- rhombohedral Al5N2P3 (space group #160): N12-SX calculated E_g^dir 0.946 eV
- NaBiF6 (space group P312): HSE calculated E_g^dir 5.597 eV
- tetragonal strontium hafnium oxide, biaxial ε_∥ = +1.5%, (100) plane: HISS calculated E_g^dir 6.428 eV [experiment: SrHfO3 (Pnma): band gap 6.1 eV (film, spectroscopic ellipsometry)]
- rhombohedral Pb3Mg2S4Se (space group #160): N12-SX calculated E_g^dir 2.127 eV
- 6H-ZnS (space group P63mc), +2% biaxial strain in the (10-10) plane: optB88-vdW calculated E_g^dir 1.789 eV [experiment: unstrained ZnS (6H, P63mc): band gap 3.84 eV]
- tetradymite Bi2Te2S: rev-vdW-DF2 calculated E_g^dir 0.258 eV [experiment: band gap 0.22 eV (polycrystal, from the Seebeck coefficient against temperature)]
- cubic krypton (space group #225): HSE06+D3 calculated E_g^dir 8.651 eV, energy relative to hcp 0.06 meV per atom [experiment: Kr (solid, Fm-3m): band gap 11.6 eV (single crystal)]
- tetragonal Ba2KSbO (space group #123): MS1 calculated E_g^dir 0.635 eV
- zincblende Si0.5Sn0.5: TASK calculated E_g^dir 1.527 eV
- rhombohedral CdCaPH (space group #166), using the CaZnPH cell parameters: HSE calculated E_g^dir 2.783 eV
- monoclinic Al3InN2P2 (space group #8): HSE (remark: doubtful) calculated E_g^dir 0.555 eV
- Zn5STe4 (space group R3m), +1.12% shear strain between [11-20] and [0001]: HSE calculated E_g^dir 1.468 eV, E_strained − E_unstrained 0.237 meV per atom, shearing stress 0.249 GPa
- chalcopyrite zinc germanium diarsenide, biaxial ε_∥ = +3.6%, (001) plane: LAK calculated E_g^dir 0.571 eV [experiment: unstrained ZnGeAs2 (chalcopyrite, I-42d): band gap 1.15 eV (at Γ)]
- rhombohedral Ge2S3H2 (space group #148): GW (G0W0 from PBEsol) calculated E_g^dir 4.288 eV
- Co4P4SeS3 (space group R3), +2.4% biaxial strain in the (10-10) plane: DSH calculated E_g^dir 2.341 eV
- triclinic Tl2Au2I3Br5 (space group #1): rVV10 calculated E_g^dir 0.435 eV
- Ca5N2SeS (space group Cm): RS-DDH calculated E_g^dir 2.419 eV
- monoclinic Tl2CaI4 (space group #12), -3.6% uniaxial strain parallel to [010]: GW (G0W0 from r²SCAN) calculated E_g^dir 4.403 eV
- trigonal GaTl2LiF6 (space group #164), (11-20) slab, 11.7 Å thick film: r²SCAN calculated E_g^dir 5.346 eV
- cubic ordered Ba0.25Sr0.75O (space group #221), under an applied pressure of 6 GPa: GGA-PBEsol calculated E_g^dir 2.086 eV
- HfZr2TiS8 (space group P2), sheet, 1 layer: HSE06+D3 calculated E_g^dir 1.659 eV
- SiO2 (space group I41/amd), started as I41/amd: HSE calculated E_g^dir 7.478 eV [experiment: SiO2 (P42/mnm): optical gap 8.75 eV (single crystal, 290 K, optical absorption threshold)]
- trigonal TlScSe2O8 (space group #164): DD-RSH-CAM calculated E_g^dir 7.281 eV, median optical transition energy 12.20 eV
- CaLaAlS4 (space group P21/m): GGA-PBEsol calculated E_g^dir 1.716 eV